Simulation summary

formula & space group & system & experiment & theory & mean atomic volume [A^3/atom] \\
\hline
cubic perovskite CsCaBr3 & Pm-3m & - & - & PET-MAD-S 1.6 (machine-learned potential) & 37 \\
potassium niobium molybdenum oxide K$_3$NbMoO$_7$ & #36 & - & - & r2SCAN & 14 \\
AuIn$_2$ intermetallic & #225 & biaxial ε$_∥$ = +2%, (111) plane & unstrained AuIn2 (Fm-3m): volume = 22.91 Å³/atom (diffraction) & PET-MAD-S 1.6 (machine-learned potential) & 24 \\
SrPd$_2$ intermetallic & #194 & - & SrPd2 (Fd-3m): volume = 19.77 Å³/atom (diffraction) & r2SCAN & 20 \\
LaTiNb8 & P4/nmm & - & - & PBE & 20 \\
calcium beryllium aluminum phosphide CaBe$_2$Al$_2$P$_4$ & #164 & - & - & r2SCAN & 18 \\
mercury zirconium oxide HgZrO$_3$ & #12 & - & - & r2SCAN+D4 & 16 \\
rocksalt ScN & #225 & biaxial ε$_∥$ = +1.5%, (001) plane & unstrained ScN (Fm-3m): volume = 10.94 Å³/atom (diffraction) & PW91 & 12 \\
AlB$_2$N$_2$P & #119 & biaxial ε$_∥$ = -2.4%, (001) plane & - & LDA & 9 \\
Al2PAs & P3m1 & - & - & PET-OMat-S+D3(BJ) (machine-learned potential) & 21 \\
antifluorite Rb2Te & Fm-3m & - & - & r2SCAN+rVV10 & 51 \\
bcc Mo & - & under uniaxial strain of +3% in the [111] direction & unstrained Mo (Im-3m): volume = 15.58 Å³/atom (diffraction) & PET-MAD-S 1.6 (machine-learned potential) & 16 \\
Zr$_2$Cu intermetallic & #70 & - & Zr2Cu (I4/mmm): volume = 19.33 Å³/atom (diffraction) & r2SCAN & 19 \\
mercury tungsten oxide HgWO$_4$ & #141 & - & HgWO4 (C2/c): volume = 13.47 Å³/atom (295 K, diffraction) & r2SCAN & 15 \\
zincblende GaAs & #216 & pressure: 1.5 GPa & GaAs (F-43m) at ambient pressure: volume = 22.59 Å³/atom (diffraction) & PBE & 23 \\
LuOBr & Pmmn & - & LuOBr (P4/nmm): volume = 19.73 Å³/atom (293 K, diffraction) & r2SCAN+rVV10 & 23 \\
silver scandium selenide AgScSe$_2$ & #164 & - & - & r2SCAN+rVV10 & 21 \\
hexagonal Co$_3$N & - & - & - & r2SCAN & 10 \\
RhRu$_3$ intermetallic & #187 & - & - & r2SCAN & 14 \\
LaYPd$_2$ intermetallic & #38 & - & - & PBEsol & 23 \\
AuCu3-type LaPd$_3$ & - & - & volume = 18.98 Å³/atom (diffraction) & r2SCAN & 19 \\
Ca2Rh2Zn & C2/c & - & - & r2SCAN & 20 \\
thallium silver titanium selenide TlAg$_3$TiSe$_4$ & #215 & - & - & r2SCAN+rVV10 & 28 \\
Cs5GdO4 & I-4 & - & - & PBE & 29 \\